First-principles data

| Compound | Symmetry | Case | Theory | Remark | Result | measured |
|---|---|---|---|---|---|---|
| TiSi2-type titanium digermanide | - | calculated at 300 K | r2SCAN | - | frequency below which heat is carried (50%) 76 cm-1; frequency below which heat is carried (90%) 176 cm-1 | - |
| Ag2CdSnSe4 | #121 | - | r²SCAN + spin-orbit coupling | The undoped crystal's own electrons and holes change the coefficient by 10 μV/K or more up to 10¹⁸ per cm³ at 300 K, up to 10¹⁹ at 600 K and up to 10²⁰ at 900 K, and the second set's often at heavier doping and lower temperature too. Those values, of which some even have their sign reversed, hang on the gap, and on giving electrons and holes the same relaxation time. r2SCAN usually makes a gap too narrow. HSE06 gives these bands a gap of 0.65 eV | undoped conductivity over relaxation time (300 K) 0.079 ×10¹⁸ per Ω m s; undoped conductivity over relaxation time (600 K) 0.67 ×10¹⁸ per Ω m s; undoped conductivity over relaxation time (900 K) 1.8 ×10¹⁸ per Ω m s | - |
| Ba2In2O5 | Ima2 | +0.5% biaxial strain in the (001) plane | PET-OMat-S (machine-learned potential) | - | volume 17.8 Å³ per atom | unstrained Ba2In2O5 (Ima2): volume 16.97 Å³/atom (diffraction) |
| Hf5NbN6 | #12 | - | r2SCAN | - | absorption of a small sphere in water (400 to 700 nm) 32 μm²/μm³; absorption of a small sphere in water (700 to 1350 nm) 1.7 μm²/μm³ | - |
| BiInTeS2 | #11 | - | r²SCAN+rVV10 | - | nearest neighbours (In–S) 2.48 Å; nearest neighbours (In–Te) 2.75 Å; nearest neighbours (Bi–S) 2.76 Å | - |
| TaWS3Se | - | V_W[0] in a sheet, 36-atom supercell, referenced to the pure elements | mBEEF | doubtful: it includes the strain energy of another functional's geometry | formation energy 5.09 eV | - |
| Hf2ZrLiN | #123 | - | r²SCAN+SOC | - | formation energy -0.60 eV per atom | - |
| zircon-type ErAsO4 | - | - | r²SCAN shifted to the HSE06 gap | - | refractive index at 589 nm (across c) 1.78; refractive index at 589 nm (along c) 1.88 | - |
| Ba4Al3Si | #25 | - | r2SCAN | - | formation energy -0.29 eV per atom | - |
| film of TaN(10-10) [P-6m2] on cubic GeTe(100) | - | - | r²SCAN+rVV10 | - | shortest distance across 2.08 Å; interface dipole 0.73 eV | - |
| C32H28CuN4O8 | #2 | - | HSE06 | - | calculated least direct gap 2.28 eV | - |
| tetragonal CHN | - | under an applied pressure of 3 GPa | HSE06+BSE | - | binding energy of the lowest direct exciton 3.156 eV; energy of the lowest bright exciton 5.860 eV; refractive index at 589 nm with excitons 1.738 | - |
| TbNiC2 | #38 | - | r2SCAN | - | plasma energy 3.2 eV; root mean square Fermi speed 0.41 ×10⁶ m/s; states of both spins at Fermi level 0.28 per eV per atom; electron phonon coupling lambda 0.55; transport electron phonon coupling 0.68; phonon energy below which half of the transport coupling lies 19 meV | - |
| 3R beta-copper(I) thiocyanate | #160 | self-trapped electron polaron | r2SCAN | - | trapping energy 0.71 eV; level below conduction band 1.95 eV; distortion energy 1.24 eV; hopping barrier 0.46 eV | - |
| Sc6InAs2Te3 | #12 | - | r2SCAN | - | quadrupole coupling size (As) 5.19 MHz; highest NQR line (As) 2.98 MHz | - |
| InN(11-20)/CrN(100) junction | - | - | r²SCAN+rVV10 with HSE06 band edges | - | valence offset (film less substrate) -0.48 eV; conduction offset (film less substrate) -1.41 eV | - |
| half-Heusler ScNiSb | #216 | - | r2SCAN | - | work of adhesion to Ag(001) by r2SCAN 1.51 J/m² | - |
| Sr2Sc2(B2O5)(BO3)2 | #2 | V_B, 2i site at (0.15, 0.84, 0.9), under the growth conditions most favorable for the defect | r²SCAN with HSE06 band edges | - | formation energy with Fermi level at valence band top (charge +3) 2.28 eV; formation energy with Fermi level at valence band top (charge +2) 1.94 eV; formation energy with Fermi level at valence band top (charge +1) 2.38 eV; formation energy with Fermi level at valence band top (charge 0) 3.74 eV; formation energy with Fermi level at valence band top (charge -1) 5.80 eV; formation energy with Fermi level at valence band top (charge -2) 8.88 eV | - |
| Ga4SnS7 | #7 | S_i | r²SCAN with HSE06 band edges | further charges may be stable | zero phonon line (electron capture at charge +2) 2.12 eV; relaxation energy (electron capture at charge +2) 0.71 eV; mean phonon energy (electron capture at charge +2) 27 meV; lower bound on the Huang Rhys factor (electron capture at charge +2) 26.5; classical barrier to nonradiative capture (electron capture at charge +2) 0.69 eV; emission peak if radiative (electron capture at charge +2) 1.40 eV | - |
| NbW6Mo | #65 | Hf_W (site 2 of 3), site fraction 1/24 | r2SCAN | - | substitution energy 0.11 eV | - |
| Li3AsSe3S | #8 | - | PET-MAD-S 1.6 (machine-learned potential) | without LO-TO splitting | highest zone-center phonon frequency 400 cm⁻¹ | - |
| LiBiS2 | #166 | biaxially strained by -1.5% in the (0001) plane | PBEsol | - | volume 20.4 Å³ per atom | - |
| (1 1 0)-oriented AgInSiTe4 surface | #82 | - | r²SCAN+rVV10 | - | surface energy 0.46 J/m² | - |
| film of ZrAl3(001) on VN(100) | - | - | r²SCAN+rVV10 | - | work of separation 2.81 J/m²; shortest distance across 2.05 Å; contact potential 0.40 eV | - |